Simulation summary

* amorphous Si95Mg5 oxide: r²SCAN+rVV10 (remark: a learned potential made the glass) Cahill-Pohl minimum thermal conductivity at 300 K 1.1 W/(m K), Cahill-Pohl minimum thermal conductivity at high temperature 1.2 W/(m K), longitudinal speed of sound 6.05 km/s, transverse speed of sound 3.65 km/s
* Br8 Co2 K3 (space group R-3m, rhombohedral): r²SCAN+U+rVV10 formation energy -1.16 eV/atom
* Ga2 In1 Sb3 (space group Cc, monoclinic): HSE06+D3 computed least direct gap 0.89 eV, computed band gap with spin-orbit coupling 0.65 eV, density 5.83 g/cm³, energy above competing phases 8 meV/atom
* Tl2Cr2PbO8 (space group R-3m), Sn substituting for Cr, 1 in 4: GGA-PBEsol substitution energy 5.36 eV
* Mg2Ge2As3P (space group C2): AMSET without the carriers' screening of phonons (r²SCAN's bands fitted to HSE06's, with spin-orbit coupling) share of polar phonons in the pure crystal's scattering of holes at 600 K 91 %, ratio of the best axis's peak power factor with holes at 600 K by AMSET to the worst axis's at that doping 1.2, peak power factor with holes at 600 K by AMSET along the best axis 22.5 μW/(cm K²), conductivity with 10¹⁹ holes per cm³ at 600 K by AMSET 68 S/cm, mobility with 10¹⁹ holes per cm³ at 600 K by AMSET 43 cm²/(V s)
* Pt2 V1 (space group I4₁/amd, tetragonal): GGA-PBEsol formation energy -0.50 eV/atom; vs experimental value: Pt2 V1 (Immm): formation enthalpy = -111.6 kJ/mol (direct synthesis calorimetry at 1473 K)
* Ge1 H1 Rb1 (space group P2₁/m, monoclinic): r²SCAN formation energy -0.22 eV/atom
* MgCu15Zn4 (space group P4/mmm): r²SCAN volume 12.1 Å³/atom
* NbCo4Ag (space group F-43m): r²SCAN mean Bader charge (Nb) 1.20 e, mean Bader charge (Co) -0.22 e, mean Bader charge (Ag) -0.34 e
* Br1 H2 I1 Rb4 (space group P2/m, monoclinic): r²SCAN+rVV10 electrons per atom (filled shells, Br 4p) 5.8, band centre from the valence band top (filled shells, Br 4p) -1.92 eV
* Pd2 Te3 (space group R-3c, rhombohedral): r²SCAN+rVV10 states at the Fermi level 0.48 per eV per atom
* B2 Eu1 O6 Y1 (space group R-3, rhombohedral): r²SCAN effective density of valence states at 300 K 4.4e+19 per cm³, distance to the next valence band of its spin 0.27 eV, distance to the valence top of the other spin 0.51 eV
* As2 Mo1 (space group Cmc2₁, orthorhombic): r²SCAN density of states within about 0.2 eV of the Fermi level 0.173 states/eV per atom, shear modulus (Hill average) 106.6 GPa, Young's modulus (Hill average) 259.3 GPa, energy relative to the C2/m structure 30.20 meV/atom, Poisson's ratio (Hill average) 0.216, longitudinal speed of sound in a polycrystal 6.081 km/s
* Ni1 Pb3 Tm5 (space group P6₃/mcm, hexagonal): r²SCAN mean Bader charge (Tm) 1.44 e, mean Bader charge (Ni) -1.61 e, mean Bader charge (Pb) -1.86 e
* TaMo2Fe9 (space group R-3m): r²SCAN states at Fermi level with spin-orbit coupling 0.81 per eV per atom
* Bi1 Ca1 O3 (space group R3, rhombohedral): r²SCAN energy above hull 0.0 meV/atom, cohesive energy 4.59 eV/atom, density 6.66 g/cm³, formation energy with spin-orbit coupling -1.923 eV/atom
* B2 Ba2 O5 (space group P2₁/c, monoclinic): r²SCAN (remark: without LO-TO splitting) highest zone-center phonon frequency 1363 cm-1
* Cd3 Y1 (space group Fm-3m, cubic): PET-OMAD-S (machine-learned potential) formation energy -0.33 eV/atom
* Ag2 Sn1 Te3 (space group Imm2, orthorhombic): GGA-PBEsol bulk modulus 46 GPa
* Sr2GeO4 (space group P21/c): HSE06 computed least direct gap 5.52 eV
* orthorhombic SiAs₂ (space group Pbam, orthorhombic), 600 K: r²SCAN+rVV10 lattice thermal conductivity (a) 2.6 W/(m K), lattice thermal conductivity (b) 0.87 W/(m K), lattice thermal conductivity (c) 19 W/(m K)
* C14H17NO2 (space group P21): r²SCAN+rVV10 electrons per atom (filled shells, C 2p) 2.8, band centre from the valence band top (filled shells, C 2p) -4.51 eV, electrons per atom (filled shells, H 1s) 0.7, band centre from the valence band top (filled shells, H 1s) -5.09 eV, electrons per atom (filled shells, O 2p) 4.7, band centre from the valence band top (filled shells, O 2p) -2.97 eV
* Hf3Ru4Al (space group R-3m): PBEsol+DMFT largest lasting moment of a d shell in the paramagnet 0.053 μB, largest instantaneous moment of a d shell 1.440 μB, mass enhancement of the quasiparticles 1.060
* silicon scandium oxynitride glass (Sc/(Si+Sc) = 0.22, N/(N+O) = 0.09): r²SCAN (remark: a learned potential made the glass) computed gap with tail states 3.360 eV
* Lu3 O6 Sc1 (space group R-3, rhombohedral): HSE06 computed band gap 5.95 eV
* Pt1 Se1 (space group P4₂/mmc, tetragonal): r²SCAN nearest neighbours (Pt–Se) 2.44 Å
* Sc2Sn (space group Pnma): r²SCAN magnetisation 0.022 T, spin polarisation at Fermi level 41 %
* Al4 Ir3 La2 Pt1 (space group P-4m2, tetragonal): r²SCAN reflectance (450 nm) 56 %, reflectance (550 nm) 48 %, reflectance (633 nm) 50 %, reflectance (650 nm) 51 %
* Ni4Zn3In (space group R-3m): r²SCAN wavelength (dip in reflectance) 410 nm, reflectance (dip in reflectance) 24 %
* Ac1 Ag1 Ca1 Te3 (space group P2₁/m, monoclinic), calcium on the silver site: HSE06 transition level above valence band (+1/0) 1.45 eV, transition level below conduction band (+1/0) 0.03 eV
* rhombohedral Al4C3 (space group R-3m), (0001) surface: r²SCAN+rVV10 surface semilocal electron affinity 2.50 eV, surface semilocal ionisation energy 4.17 eV
* Ag2 Al2 Mg1 (space group C2/m, monoclinic), under 3 GPa: SCAN+rVV10 volume 16.5 Å³/atom